formula & space group & case & theory & remark & result & measured \\
\hline
Pb₂Bi₂AsPO₁₀ & #1 & - & HSE06 & - & direction-averaged hole mass m_h (harmonic mean) 1.452 m₀; excess enthalpy over a mechanical mixture of P-1 PbBiPO₅ and P-1 PbBiAsO₅ 3.348 meV/atom & - \\
AuIn2 & Fm-3m & -0.8% uniaxial strain along [111] & MS1 & - & cell volume per atom 23.3 Å^3/atom & unstrained AuIn2 (Fm-3m): volume = 22.91 Å³/atom (diffraction) \\
Tb₇MnBr₁₂ & #148 & - & r2SCAN+rVV10 & - & one-dimensional r.m.s. amplitude of vibration of terbium atoms at 0 K 0.037 Å; one-dimensional r.m.s. amplitude of vibration of manganese atoms at 0 K 0.044 Å; one-dimensional r.m.s. amplitude of vibration of bromine atoms at 0 K 0.052 Å & - \\
LaTa₄O₁₂ & #229 & - & r2SCAN & - & Curie temp. 36 K; MFA critical temperature T_c 64 K; asymptotic Curie temperature 64 K; spin-wave bandwidth 617 meV & - \\
Pt₂Cu₅Al & #55 & - & r2SCAN & - & mean Bader basin volume V_Bader of Pt 19.9 Å3; mean Bader basin volume V_Bader of Cu 11.3 Å3; mean Bader basin volume V_Bader of Al 5.5 Å3 & - \\
Cs₄NaAu₃ & #25 & - & HSE06 & - & calculated band gap including spin-orbit coupling 0.00 eV & - \\
tetragonal In(101) on a hexagonal Y₅Ge₃(0001) substrate & - & - & r2SCAN+rVV10 & - & work of separation 2.31 J/m^2; closest atomic contact across the interface 2.83 Å; contact potential difference (CPD) 1.56 eV & - \\
amorphous Y0.8Sc0.2O0.91N0.39 on 4H-SiC & - & - & r2SCAN with hybrid band edges & a learned potential made the glass; this method failed a lab check: barrier for electrons & conduction band offset of Y₀.₈Sc₀.₂O₀.₉₁N₀.₃₉ with respect to 4H-SiC -0.14 eV & - \\
Cd₂GeAs₄ & #62 & 600 K & r2SCAN & - & phonon frequency below which 50% of the heat is carried 25 cm^-1; phonon frequency below which 90% of the heat is carried 67 cm^-1 & - \\
Ni₂Cu₃ & #166 & - & r2SCAN & - & imaginary part of the dielectric constant due to interband transitions at 0.5 eV 62; imaginary part of the dielectric constant due to interband transitions at 0.75 eV 44; imaginary part of the dielectric constant due to interband transitions at 1 eV 34; imaginary part of the dielectric constant due to interband transitions at 1.25 eV 31; imaginary part of the dielectric constant due to interband transitions at 1.5 eV 24; imaginary part of the dielectric constant due to interband transitions at 2 eV 16 & - \\
Hf₂Cu & #12 & - & r2SCAN & - & cell volume per atom 18.8 Å^3/atom & Hf2Cu (I4/mmm): volume = 18.64 Å³/atom (diffraction) \\
NiGeTaO₆ & #102 & - & r2SCAN+U & - & effective density of states in the valence band at 300 K 1.7e+20 per cm³; splitting between the top valence band and the next same-spin band 0.13 eV; separation of the valence-band edges of the two spin channels 0.04 eV & - \\
ZrPdIn₅ & #123 & - & r2SCAN & - & Zr-site V_zz -3.36 ×10²¹ V/m²; quadrupole asymmetry parameter for zirconium 0.00; absolute value of the nuclear quadrupole coupling constant of zirconium 14.3 MHz; highest zero-field quadrupole resonance frequency of the Zr nuclei 4.29 MHz; Pd-site V_zz 0.33 ×10²¹ V/m²; quadrupole asymmetry parameter for palladium 0.00 & - \\
YBiNi₂O₆ & #146 & - & r2SCAN+U & - & Y c-axis RMS displacement at 298 K 0.075 Å; rms displacement of Y perpendicular to c at 298 K 0.070 Å; Bi c-axis RMS displacement at 298 K 0.062 Å; rms displacement of Bi perpendicular to c at 298 K 0.057 Å; Ni c-axis RMS displacement at 298 K 0.072 Å; rms displacement of Ni perpendicular to c at 298 K 0.067 Å & - \\
non-crystalline silicon-antimony-tellurium (13 at.% Si, 32 at.% Sb and 55 at.% Te) & - & - & r2SCAN+rVV10 & a learned potential made the glass; this method failed its lab check; its conductivities tend to be low & k_AF (T = 100 K) 0.124 W/(m K); k_AF (T = 150 K) 0.128 W/(m K); k_AF (T = 200 K) 0.130 W/(m K); k_AF (T = 250 K) 0.131 W/(m K); k_AF (T = 400 K) 0.132 W/(m K); k_AF (T = 500 K) 0.133 W/(m K) & - \\
Ti₆InGe & #38 & - & r2SCAN & - & magnetic moment 0.00 Bohr magnetons per atom & - \\